## orthorhombic NaCa2Ga4 in Immm, no. 71
DFT (PBEsol) results
formation energy: -0.30 eV/atom

## TiTa6C3S6 in C2/m
r2SCAN meta-GGA results
formation energy: -1.12 eV/atom

## InMoO4F in C2/m, +1.5% uniaxial strain along [001]
PET-OMat-S (machine-learned potential) results
volume: 18.2 Å³/atom

## monoclinic thallous molybdate in C2, no. 5
r2SCAN meta-GGA results
gap slope with pressure: -173 meV/GPa
calculated gap slope with log volume: 3.89 eV
calculated least direct gap slope with log volume: 3.85 eV
hydrostatic bulk modulus: 22.5 GPa

## monoclinic Y6P3TeS2 in C2/m, no. 12
PET-OMAD-S (machine-learned potential) results
formation energy: -1.84 eV/atom

## monoclinic Li3MnNbO6 in C2, no. 5
r²SCAN+U results
electron effective mass: 3.10 m_e

## orthorhombic TiTa5Nb6 in Immm, no. 71
r2SCAN meta-GGA results
field gradient Vzz (Ti): 0.54 ×10²¹ V/m²
field gradient's asymmetry (Ti): 0.27
quadrupole coupling size (Ti): 3.25 MHz
highest NQR line (Ti): 0.692 MHz

## orthorhombic NbFe2B4 in Immm, no. 71
DFT (PBEsol) results
volume: 8.4 Å³/atom

## ThGeTe in I4/mmm
HSE06+SOC results
undoped conductivity over relaxation time (a, 600 K): 210 ×10¹⁸ per Ω m s
undoped conductivity over relaxation time (a, 900 K): 280 ×10¹⁸ per Ω m s
undoped conductivity over relaxation time (c, 300 K): 42 ×10¹⁸ per Ω m s
undoped conductivity over relaxation time (c, 600 K): 44 ×10¹⁸ per Ω m s
undoped conductivity over relaxation time (c, 900 K): 48 ×10¹⁸ per Ω m s

## triclinic C14H13BClF2N3O in P-1, no. 2
r²SCAN+rVV10 results
electrons per atom (filled shells, O 2p): 4.5
band centre from the valence band top (filled shells, O 2p): -5.56 eV
electrons per atom (filled shells, N 2p): 3.2
band centre from the valence band top (filled shells, N 2p): -5.48 eV
electrons per atom (filled shells, Cl 3p): 5.0
band centre from the valence band top (filled shells, Cl 3p): -4.40 eV

## monoclinic K3ScCr2Se6 in C2/m, no. 12
r2SCAN meta-GGA results
effective density of valence states at 300 K: 4.2e+19 per cm³
distance to the next valence band of its spin: 0.00 eV
distance to the valence top of the other spin: 0.10 eV

## tetragonal TaVIr2 in P4/mmm, no. 123
r2SCAN meta-GGA results
states at the Fermi level per eV per atom of its element (Ta 5d): 0.48
states at the Fermi level per eV per atom of its element (V 3d): 0.73
states at the Fermi level per eV per atom of its element (Ir 5d): 0.24

## SiTe2 in P-3m1
vdW-DF-cx results
density: 5.85 g/cm³
energy above competing phases: 44 meV/atom
states at Fermi level: 0.55 per eV per atom
experiment: SiTe2 (phase not stated): density = 4.39 g/cm³

## monoclinic Cs2Ho2PaS6 in C2/m, no. 12
r²SCAN+rVV10 results
site moments without 4f moments (Pa): 0.91 μB

## tetragonal BaPa2Se5 in I4/mcm, no. 140
r²SCAN+rVV10 results
resistivity times mean free path along worst axis: 276 ×10⁻¹⁶ Ω m²
spin polarisation of current: 100 %

## Lu2TlC in P63/mmc
r2SCAN meta-GGA results
mean Bader charge (Lu): 1.67 e
mean Bader charge (Tl): -1.06 e
mean Bader charge (C): -2.29 e

## monoclinic ordered Rb1.5Na0.5CuP in Pm, no. 6
r²SCAN+rVV10 results
energy above hull: 33 meV/atom
cohesive energy: 2.75 eV/atom
density: 3.64 g/cm³

## orthorhombic silver(I) dicyanamide in Pnma, no. 62, (100) biaxial strain, ε = -1.2%
r2SCAN meta-GGA results
hole mass (harmonic mean over directions): 1.195 m_e
energy relative to the unstrained cell: 0.587 meV/atom
mean in-plane stress, positive in tension: -0.266 GPa

## Ni3TeO6 in R3
r²SCAN+U results
calculated band gap: 2.37 eV
experiment: band gap = 2.6 eV (single crystal, optical transmittance)

## trigonal YAgTe2 in P3m1, no. 156, (10-12) surface, Te-terminated, with Y beneath, from the bulk band edges
r²SCAN+rVV10 results
surface ionization energy: 5.14 eV

## tetragonal Tb2CoGa8 in P4/mmm, no. 123
r2SCAN meta-GGA results
elastic constant (C11): 171 GPa
elastic constant (C12): 42.9 GPa
elastic constant (C13): 45.9 GPa
elastic constant (C33): 169 GPa
elastic constant (C44): 51.5 GPa
elastic constant (C66): 51.3 GPa

## AgGaP2Se6 in P-31c, sheet, 2 layers
rev-vdW-DF2 results
cleavage energy: 0.29 J/m2

## monoclinic CuMg2InSe4 in Cm, no. 8, n-type carriers
r²SCAN+SOC results
remark: The undoped crystal's own electrons and holes change the coefficient by 10 μV/K or more up to 10¹⁸ per cm³ at 600 K and up to 10¹⁹ at 900 K, and the second set's often at heavier doping and lower temperature too. Those values hang on the gap, and on giving electrons and holes the same relaxation time. r2SCAN usually makes a gap too narrow. HSE06 gives these bands a gap of 1.02 eV
Seebeck coefficient at 600 K (doping 1e+18 per cm³): -172 μV/K
Seebeck coefficient at 600 K (doping 1e+19 per cm³): -148 μV/K
Seebeck coefficient at 600 K (doping 1e+20 per cm³): -58 μV/K

## tetragonal Al2Se5 in I4/m, no. 87, +2% strain along the [100] axis, no transverse cell relaxation
HSE06 hybrid DFT results
calculated band gap: 2.28 eV

## orthorhombic Cd3Se2Te in Imm2, no. 44, Bi_Se defect, 1/10 substitution
MACE-MPA-0+D3(BJ) (machine-learned potential) results
substitution energy: 1.87 eV

## P-4m2 InGaP2(100) [zincblende (110)] on Cmm2 V2MoO8(010)
r²SCAN+rVV10 results
shortest distance across: 1.63 Å

## tetragonal Nb2Rh2InSb in I-42d, no. 122
r²SCAN shifted to the HSE06 gap results
refractive index at long wavelengths: 4.51
electronic permittivity: 20.3
refractive index at 589 nm: 6.35
birefringence at long wavelengths: 0.032
birefringence at 589 nm: 0.171
onset of direct absorption at 1 per μm: 1.18 eV

## cubic Co3Al2Si3O12 in Ia-3d, no. 230
r²SCAN+U results
elastic constant (C11): 318 GPa
elastic constant (C12): 122 GPa
elastic constant (C44): 92.8 GPa

## Ca2MgZn4Al3 in P-4m2
r2SCAN meta-GGA results
resistivity times mean free path along worst axis: 13.8 ×10⁻¹⁶ Ω m²

## hexagonal Sr2LaGe6 in P6/mmm, no. 191
r2SCAN meta-GGA results
width of hyperbolic range: 0.00 eV
mean interband ε2 from 800 to 2500 nm: 37

## hexagonal Mg3RhAl3Si2 in P-62m, no. 189
r2SCAN meta-GGA results
interband ε2 (0.5 eV): 13
interband ε2 (0.75 eV): 17
interband ε2 (1 eV): 17
interband ε2 (1.25 eV): 19
interband ε2 (1.5 eV): 21
interband ε2 (2 eV): 24

## CaRu2O6 in Pnma, at 600 K
r2SCAN meta-GGA results
median free path (heat carriers): 14 nm
median speed (heat carriers): 3.4 km/s
median lifetime (heat carriers): 3.8 ps